Simulation summary

r2SCAN run on ZrO(SeO₄) (C2/c, no. 15) finished: ΔE(VB1–VB2) = 0.40 eV
r2SCAN run on Y₂AgAu₃Al₄ (P-4m2, no. 115) finished: Tc using a Morel–Anderson pseudopotential μ* of 0.10 = 0.54 K, Tc using a Morel–Anderson pseudopotential μ* of 0.16 = 0.00 K
r2SCAN+rVV10 run on Bi₃InSe₆ (P2₁/m, no. 11) finished: modulus of elasticity in shear = 19.2 GPa, tensile modulus = 47.5 GPa, Poisson's coefficient ν = 0.24, ρ_calc = 7.10 g cm⁻³, K = 29.1 GPa, universal anisotropy index (5G_V/GR + KV/KR − 6) = 0.65
r2SCAN+rVV10 run on C₁₆H₁₂I₂N₄O₂ (P-1, no. 2) finished: calculated lowest direct bandgap including spin-orbit interaction = 1.08 eV
HSE06 with spin-orbit coupling run on K₃SbTe₃Se (R3m, no. 160) finished: HSE06 band-gap energy (SOC included) = 1.17 eV, HSE06 valence-band split-off gap Δso = 0.446 eV, VB-edge spin splitting Δv from HSE06 = 9 meV, αR (VBM, HSE06) = 0.22 eV Å, fraction of the valence-band-edge spin texture along a single axis (HSE06) = 50 %, overall uniaxial spin fraction at the valence band maximum in HSE06 = 50 %
r2SCAN+rVV10 run on Cu3ZrTe4 (P-43m) finished: Fermi-level DOS including spin-orbit effects = 0.70 per eV per atom
r2SCAN run on Zr₂TaGa₂ (P4/mbm, no. 127) finished: Ga 4p orbital occupancy per atom = 2.4, occupied Ga 4p band center relative to the Fermi level = -2.22 eV
r2SCAN run on MgHfIrAl (F-43m, no. 216) (remark: signs depend on the cell's orientation) finished: piezoelectric strain tensor component d14 = 10.6 pC/N
r2SCAN+U run on GdCrO₄ (I4₁/amd, no. 141) finished: net magnetic moment μ = 1.33 Bohr magnetons per atom; vs measured: saturation moment per atom = 1.312 μB (powder, 4 K, SQUID magnetometry at 9 T)
HSE06 run on Ba₆HfO₈ (Fm-3m, no. 225) finished: calculated electronic band gap = 3.81 eV
r2SCAN+rVV10 run on La6Bi3SbAs2 (C2/m) finished: bulk modulus B0 = 59 GPa
r2SCAN run on Sr3Ga3Al2 (Cmcm) finished: optical dielectric constant (real part, 633 nm) = 4.3, ε2 at 633 nm = 25
r2SCAN run on Tl₂Ti₂O₇ (C2/m, no. 12) finished: V/N = 14.6 Å^3/atom
r2SCAN run on NaNdS₂ (R-3m, no. 166) finished: maximum phonon frequency = 305 cm⁻¹, ωLO,max at Γ = 305 cm⁻¹, centroid of the phonon DOS = 170 cm⁻¹, Debye characteristic temperature from the first moment of the phonon spectrum = 325 K, largest phonon band gap = 0 cm⁻¹, zero-point energy = 31.5 meV/atom
r2SCAN run on AgZn₂WO₆ (P1, no. 1) finished: Ag 4d orbital occupancy per atom = 9.4, occupied Ag 4d band center relative to the valence band maximum = -3.32 eV, Zn 3d orbital occupancy per atom = 9.9, occupied Zn 3d band center relative to the valence band maximum = -5.18 eV, W 5d orbital occupancy per atom = 3.1, occupied W 5d band center relative to the valence band maximum = -5.08 eV
r2SCAN+rVV10 run on AgTaF₆(001) (P4₂/mcm)/ZrO₂(001) (P4₂/nmc) interface finished: interface separation energy = 1.24 J/m2, minimum distance across the interface d_min = 2.07 Å, interface dipole potential = -0.482 eV
r2SCAN run on YFeNiGe₂ (I-4m2, no. 119) finished: largest magnetic moment from the spin density integrated over an atomic sphere = 2.39 μB
r2SCAN run on MnAuAl₂ (P4/mmm, no. 123) finished: bulk modulus B0 = 120 GPa
r2SCAN run on LaYPdAg (F-43m, no. 216) finished: avg. Bader charge (La) = 1.36 e, avg. Bader charge (Y) = 1.60 e, avg. Bader charge (Pd) = -1.68 e, avg. Bader charge (Ag) = -1.28 e
r2SCAN with HSE06 band edges run on TiFeRuSi (F-43m), Sb on Si's site, in the growth that favours it most finished: defect formation energy with EF halfway between the VBM and CBM = 1.46 eV
r2SCAN run on BaCePb (P4/nmm, no. 129) finished: Ce–Pb nearest-neighbor distance = 3.40 Å, Ba–Pb nearest-neighbor distance = 3.69 Å
r2SCAN shifted to the HSE06 gap + SOC run on BiMgF₅ (P2₁/c, no. 14) finished: refractive index n for 589 nm light polarised at 35° to the c axis = 1.62, index of refraction along b at a wavelength of 589 nm = 1.63, RI at 589 nm (vibration direction 40° from a) = 1.66
r2SCAN run on Mg₂HgO₃ (R-3m, no. 166) finished: V/N = 11.8 Å^3/atom
r2SCAN run on FeCo₃Ga₄ (P4/mmm, no. 123) finished: V/N = 11.9 Å^3/atom